Simulation summary

wurtzite CdS (P63mc, no. 186), (10-10)-plane biaxial strain: -1% by rSCAN -> computed band gap 1.50 eV [experimental value: unstrained CdS (hexagonal, P63mc): band gap = 2.53 eV]
rhombohedral InBiO3 (R-3, no. 148), temperature: 300 K by r2SCAN -> lattice thermal conductivity within one 100 nm grain (a) 2.6 W/(m K), lattice thermal conductivity within one 100 nm grain (b) 2.6 W/(m K), lattice thermal conductivity within one 100 nm grain (c) 2.0 W/(m K)
orthorhombic SnSe (Pnma, no. 62) by r2SCAN -> volume 28.3 Å³ per atom [experimental value: SnSe (Fm-3m): volume = 27.27 Å³/atom (diffraction)]
monoclinic C13H15ClN2O (P21, no. 4) by r²SCAN+rVV10 -> distance to the next valence band 0.09 eV
hexagonal Zn5Sm (P6/mmm, no. 191) by r2SCAN -> states at the Fermi level per eV per atom of its element (Sm 5d) 0.84, states at the Fermi level per eV per atom of its element (Zn 3d) 0.007
tetragonal CuHfGe (I4/mmm, no. 139) by PBEsol + SOC -> superconducting temperature at other mu star (0.10) 0.00 K, superconducting temperature at other mu star (0.16) 0.00 K
rhombohedral Ag8SF6 (R-3, no. 148), electrons by r²SCAN + SOC (remark: The undoped crystal's own electrons and holes change the coefficient by 10 μV/K or more up to 10¹⁹ per cm³ at 600 K and up to 10¹⁹ at 900 K, and the second set's often at heavier doping and lower temperature too. Those values hang on the gap, and on giving electrons and holes the same relaxation time. r2SCAN usually makes a gap too narrow. HSE06 gives these bands a gap of 1.08 eV) -> Seebeck coefficient at 600 K (doping 1e+18 per cm³) -189 μV/K, Seebeck coefficient at 600 K (doping 1e+19 per cm³) -226 μV/K, Seebeck coefficient at 600 K (doping 1e+20 per cm³) -108 μV/K
cubic AlPtGe (F-43m, no. 216) by PET-OMat-S (machine-learned potential) -> highest zone-centre vibration of the computed cell 272.6 cm⁻¹